Computed values

- Mo3V4Nb2 (space group C2/m): r²SCAN E_hull 64 meV atom⁻¹, cohesion energy 5.43 eV/atom, density of states at the Fermi energy 1.00 per eV per atom, bare Sommerfeld coefficient 21.15 mJ/(mol K²), ρ 8.27 g/cm3
- glassy GaSnInOx (Ga:Sn:In = 39:32:29): r²SCAN+rVV10 (remark: a learned potential made the glass) vibrational entropy at 300 K 2.42 k_B per atom, ZPVE 67.6 meV atom⁻¹
- YRhGa (space group Pnma): r²SCAN phonon entropy S_ph(50 K) 12.9 J/(mol K), phonon entropy S_ph(100 K) 42.0 J/(mol K), phonon entropy S_ph(200 K) 85.5 J/(mol K), phonon entropy S_ph(298 K) 113.7 J/(mol K), phonon entropy S_ph(600 K) 165.0 J/(mol K), phonon entropy S_ph(1000 K) 203.1 J/(mol K)
- CuPt2B (space group Cmcm): r²SCAN E_hull 0.0 meV atom⁻¹, cohesion energy 5.62 eV/atom, density of states at the Fermi energy 0.25 per eV per atom, bare Sommerfeld coefficient 2.36 mJ/(mol K²), ρ 15.55 g/cm3, DFT+SOC formation energy -0.233 eV/atom
- Pt2PdCa2 (space group C2/c): r²SCAN E_hull 45 meV atom⁻¹, cohesion energy 4.80 eV/atom, density of states at the Fermi energy 0.34 per eV per atom, bare Sommerfeld coefficient 4.00 mJ/(mol K²), ρ 9.22 g/cm3, DFT+SOC formation energy -0.838 eV/atom
- PtRh2Zr3 (space group P4/mmm): PBEsol+DMFT linear specific heat coefficient γ 12.648 mJ/(mol K²)
- ZrScCSe (space group P6_3mc): r²SCAN E_hull 45 meV atom⁻¹, cohesion energy 6.34 eV/atom, density of states at the Fermi energy 0.45 per eV per atom, bare Sommerfeld coefficient 4.24 mJ/(mol K²), ρ 5.75 g/cm3
- GaNi5Se2 (space group I4/mmm): PBEsol+DMFT linear specific heat coefficient γ 14.584 mJ/(mol K²)
- GaRh2 (space group Pnma): r²SCAN E_hull 0.0 meV atom⁻¹, cohesion energy 5.06 eV/atom, density of states at the Fermi energy 0.59 per eV per atom, bare Sommerfeld coefficient 4.20 mJ/(mol K²), ρ 11.1 g/cm3
- Zn6ZrHf (space group P-6m2): r²SCAN E_hull 8 meV atom⁻¹, cohesion energy 2.89 eV/atom, density of states at the Fermi energy 0.44 per eV per atom, bare Sommerfeld coefficient 8.32 mJ/(mol K²), ρ 8.68 g/cm3, DFT+SOC formation energy -0.276 eV/atom
- GaV2O6 (space group C2/m): PBEsol+DMFT linear specific heat coefficient γ 28.089 mJ/(mol K²)
- NiP2 (space group Pnnm): PBEsol frequency of the lowest Γ-point optical mode (negative values denote imaginary frequencies) 163.1 cm-1, α_V/3 (300 K) 7.045 10⁻⁶/K, macroscopic Grüneisen parameter at 300 K 1.294, heat capacity at constant pressure (300 K) 63.39 J/(mol K), entropy S at T = 298.15 K 59.16 J/(mol K) [observed: NiP2 (C2/c): standard entropy = 73.3 J/(mol K) (298 K); NiP2 (cubic pyrite type, Pa-3): heat capacity = 66.96 J/(mol K) (ceramic, 303.64 K, calorimetry with 4He cooling)]
- glassy Si-N (38 at.% N, balance Si, 2.332 g/cc): r²SCAN+rVV10 (remark: a learned potential made the glass) vibrational entropy at 300 K 1.68 k_B per atom, ZPVE 88.2 meV atom⁻¹
- Rb2HgSnTe4 (space group I-42m): PBEsol frequency of the lowest Γ-point optical mode (negative values denote imaginary frequencies) 26.86 cm-1, α_V/3 (300 K) 28.61 10⁻⁶/K, linear thermal expansion coefficient perpendicular to the c axis at 300 K 32.73 10⁻⁶/K, c-axis coefficient of thermal expansion (CTE) at 300 K 20.37 10⁻⁶/K, macroscopic Grüneisen parameter at 300 K 1.288, heat capacity at constant pressure (300 K) 202.72 J/(mol K)
- MgIrIn (space group P42/mmc): r²SCAN E_hull 0.0 meV atom⁻¹, cohesion energy 4.16 eV/atom, density of states at the Fermi energy 0.30 per eV per atom, bare Sommerfeld coefficient 2.16 mJ/(mol K²), ρ 8.99 g/cm3, DFT+SOC formation energy -0.396 eV/atom
- CoMn3V2Si2 (space group R3m), (11-20) face, t_film = 3.9 Å: PBEsol+DMFT linear specific heat coefficient γ 70.072 mJ/(mol K²)